Reported measurements

formula	conventional cell volume (measured) [Å³]
Y3Ir (cementite Fe3C-type orthorhombic, Pnma, Z = 4, Pnma setting, powder XRD)	430.5